{"formula": "Ag2BrI", "sg": "P4/mmm", "xc": "PET-OMat-S (machine-learned potential)", "cell volume per atom [Å³ per atom]": 27.1}
{"formula": "Mg₂Pd₃Ti₂O₁₂", "sg": "C2/m", "xc": "r²SCAN+U", "shear modulus [GPa]": 36, "Young's modulus E [GPa]": 97}
{"formula": "Ca₃Al₂P₄", "sg": "C2/c", "xc": "PBEsol, with HSE06's band energies", "ambipolar mobility [cm2/V·s]": 53}
{"formula": "Sb₃AsS₆", "sg": "P2₁/m", "xc": "r²SCAN+rVV10", "linear pressure coefficient of Eg [meV/GPa]": 81.7, "computed dE_g/d ln V [eV]": -1.87, "computed direct band gap deformation potential ∂Eg,dir/∂ln V [eV]": -1.34, "bulk modulus −V(∂P/∂V) [GPa]": 22.9}
{"formula": "Sc₂Co₂Si₂C", "sg": "C2/m", "xc": "HSE06", "computed energy gap [eV]": 0.00}
{"formula": "non-crystalline Te₄₀Se₃₇Ge₂₃", "xc": "r²SCAN+rVV10", "remark": "a learned potential made the glass", "isochoric specific heat capacity from harmonic phonons at 500 K [J/g·K]": 0.253, "isochoric specific heat capacity from harmonic phonons at 600 K [J/g·K]": 0.254}
{"formula": "cadmium thioindate", "sg": "I-42m", "case": "strained +1.5% in shear between [001] and [100]", "xc": "PBEsol", "lowest zone-center optical phonon frequency (negative if imaginary) [cm^-1]": 66.88}
{"formula": "Ti₂MnCoRh₂Ga₂", "sg": "P-4m2", "xc": "r2SCAN", "DOS at EF [per eV per atom]": 0.35}
{"formula": "Ca₂Pd₂Cu", "sg": "Immm", "xc": "r2SCAN", "λ": 0.158, "mean free path of electrons at 300 K [nm]": 21.92}
{"formula": "Nb₅Ni", "sg": "Cmmm", "case": "-1% strain applied along the [001] axis", "xc": "r2SCAN", "cell volume per atom [Å³ per atom]": 16.7, "experiment": "unstrained Nb5Ni (Fd-3m): volume = 16.44 Å³/atom (diffraction)"}
{"formula": "Bi₂(SO₄)(TeO₃)₂", "sg": "C2/c", "case": "nitrogen substitutional on oxygen, 8f site at (0.2, 0.39, 0.01)", "xc": "HSE06", "trap level Et − Ev (3+/-) [eV]": 1.76, "trap depth Ec − Et (3+/-) [eV]": 3.18}
{"formula": "BeCN₂", "sg": "I-4m2", "xc": "r2SCAN", "conduction-band effective mass parallel to the ab plane [m0]": 1.7, "electron mass parallel to the c-axis [m0]": 0.36}
{"formula": "Y₅V₂O₁₂", "sg": "P-1", "xc": "r²SCAN+U", "bulk modulus B0 [GPa]": 159}
{"formula": "BaAg₂SnSe₄", "sg": "I222", "case": "holes in the valence band", "xc": "r²SCAN + SOC", "remark": "The undoped crystal's own electrons and holes change the coefficient by 10 μV/K or more up to 10¹⁸ per cm³ at 600 K and up to 10¹⁹ at 900 K, and the second set's often at heavier doping and lower temperature too. Those values hang on the gap, and on giving electrons and holes the same relaxation time. r2SCAN usually makes a gap too narrow. HSE06 gives these bands a gap of 0.88 eV", "S (900 K, doping 1e+18 cm⁻³) [μV K⁻¹]": 87, "S (900 K, doping 1e+19 cm⁻³) [μV K⁻¹]": 285, "S (900 K, doping 1e+20 cm⁻³) [μV K⁻¹]": 148}
{"formula": "CeY3S6", "sg": "P21/m", "xc": "r2SCAN", "convex hull distance ΔE_hull [meV per atom]": 0.0, "cohesive energy [eV atom⁻¹]": 5.83, "ρ [g/cm^3]": 4.16}
{"formula": "CoNi", "sg": "Pm-3m", "xc": "WC", "D(E) averaged from about 0.2 eV below to about 0.2 eV above EF [states/eV per atom]": 1.778, "average electron speed at the Fermi level [10⁵ m/s]": 2.233, "spin polarization near EF [%]": -79.08, "largest local spin magnetic moment μ_spin [μB]": 1.696, "experiment": "CoNi (alloy, Fm-3m): ordered moment = 1.8 μB (for Co, neutron diffuse scattering)"}
{"formula": "AgAl(SeO₄)₂", "sg": "C2/m", "xc": "r2SCAN", "electron effective mass along [010] [m0]": 0.39, "electron effective mass at 16° from [101] [m0]": 0.52, "electron effective mass at 22° from [10−1] [m0]": 0.54}
{"formula": "TaNbNi", "sg": "Fddd", "xc": "r2SCAN", "minimum Ni–Ni interatomic distance [Å]": 2.46, "distance between the nearest niobium and nickel atoms [Å]": 2.60, "distance between the nearest tantalum and nickel atoms [Å]": 2.60}
{"formula": "Al₂HfO₅", "sg": "Cmcm", "xc": "r2SCAN", "computed lowest direct bandgap including spin-orbit interaction [eV]": 5.82}
{"formula": "KTiPSe5", "sg": "P-1", "case": "neutral K interstitial, 32-atom cell", "xc": "r2SCAN", "computed HOMO-LUMO energy gap ΔEHL [eV]": 0.356}
{"formula": "SrNiSn₃", "sg": "I4mm", "xc": "PBEsol + SOC", "phonon cutoff energy [meV]": 29}
{"formula": "Sr₃CaN₂I₂", "sg": "Cm", "xc": "HSE06", "computed energy gap [eV]": 2.97}
{"formula": "Li₂TaNbO₄", "sg": "P-6m2", "case": "calculated at 300 K", "xc": "r2SCAN", "intragrain lattice thermal conductivity along a for a grain size of 100 nm [W/m-K]": 22, "b-axis κph within one 100 nm crystallite [W/m-K]": 22, "κL along c in a single 100 nm grain [W/m-K]": 2.0}
{"formula": "PdPt", "sg": "I4₁/amd", "xc": "r2SCAN", "CIELAB lightness L*": 88, "CIELAB a*": 1, "b* value": 5, "CIELAB chroma C*": 5}